- W-Mo compound WMo3 (space group No. 123): PET-OMAD-S (machine-learned potential) atomic volume 15.4 A^3/atom
- barium osmium boride BaOs2B2 (space group No. 139): GGA-PBEsol atomic volume 17.9 A^3/atom
- cesium rubidium palladium phosphide CsRbPdP2 (space group No. 63): r²SCAN+rVV10 atomic volume 30.1 A^3/atom
- lithium thorium phosphide Li2Th3P4 (space group No. 166): r²SCAN+rVV10 atomic volume 22.5 A^3/atom
- lithium bismuth iodide Li5BiI2 (space group No. 194): r²SCAN+rVV10 atomic volume 26.8 A^3/atom
- Hf2BN (space group No. 63): GGA-PBE atomic volume 12.4 A^3/atom
- ruthenium osmium silicide RuOsSi2 (space group No. 225): r²SCAN atomic volume 12.5 A^3/atom
- potassium lanthanum sulfide KLaS2 (space group No. 166), +4.5% biaxial strain in the (0001) plane: LDA atomic volume 28.6 A^3/atom; vs measured: unstrained KLaS2 (R-3m): volume 28.79 Å³/atom (300 K, diffraction)
- Ho-Tl compound Ho5Tl3 (space group No. 12): r²SCAN atomic volume 28.4 A^3/atom
- Ti5O8 (space group C2/m): r²SCAN atomic volume 10.6 A^3/atom
- CuZnPS4 (space group No. 82): GGA-PBE atomic volume 19.5 A^3/atom
- lithium thallium indium fluoride LiTl2InF6 (space group No. 225): HSE06 atomic volume 15.4 A^3/atom
- cesium zirconium nitride CsZr4N5 (space group No. 166): r²SCAN+rVV10 atomic volume 14.1 A^3/atom
- aluminum antimonide AlSb (space group No. 216): PBE+D3 atomic volume 29.8 A^3/atom; vs measured: volume 28.86 Å³/atom (diffraction)
- platinum thorium telluride PtThTe (space group No. 129): GGA-PBE atomic volume 26.5 A^3/atom
- SmCo2C2 (space group I4/mmm): r²SCAN atomic volume 11.4 A^3/atom
- zinc nickel cobalt selenide Zn2NiCo2Se5 (space group No. 20): r²SCAN atomic volume 21.5 A^3/atom
- bismuth sulfide Bi2S3 (space group No. 166): r²SCAN+rVV10 atomic volume 26.2 A^3/atom; vs measured: Bi2S3 (Pnma): volume 25.35 Å³/atom (diffraction)
- magnesium zinc selenide MgZnSe2 (space group No. 8): GGA-PBEsol atomic volume 24.3 A^3/atom
- SnPO3F (space group No. 9): r²SCAN atomic volume 17.0 A^3/atom; vs measured: SnPO3F (P21/c): volume 14.88 Å³/atom (diffraction)
- α-BiNbO4: r²SCAN atomic volume 14.0 A^3/atom; vs measured: volume 13.83 Å³/atom (diffraction)
- Pt3C2O2 (space group P-31m): GGA-PBEsol atomic volume 16.2 A^3/atom
- lanthanum cobalt boride LaCo2B2 (space group No. 139), +2% uniaxial strain along [001]: CHGNet 0.3.0 (machine-learned potential) atomic volume 13.1 A^3/atom
- hafnium titanium carbide Hf2TiC3 (space group No. 164): SevenNet-0 (machine-learned potential) atomic volume 11.8 A^3/atom
- FeOCl2 (space group No. 1): r²SCAN+U atomic volume 22.3 A^3/atom
- lithium magnesium lead antimonide Li3Mg5PbSb3 (space group No. 160): r²SCAN+rVV10 atomic volume 24.7 A^3/atom
- ScOI (space group No. 166): r²SCAN+rVV10 atomic volume 20.4 A^3/atom
- Pd3P2S8 (space group P-3m1): r²SCAN+rVV10 atomic volume 22.9 A^3/atom; vs measured: volume 22.54 Å³/atom (diffraction)
- In2PN (space group No. 115): GGA-PBEsol atomic volume 20.0 A^3/atom
- Ag3Pt2(CN)7 (space group No. 1), no spin: r²SCAN atomic volume 23.5 A^3/atom
- Y-Au-Tl compound Y2Au2Tl (space group No. 127): r²SCAN atomic volume 23.7 A^3/atom
- Na-Rh-Tl-Pb compound Na4Rh9Tl2Pb5 (space group No. 191), no spin: r²SCAN atomic volume 19.1 A^3/atom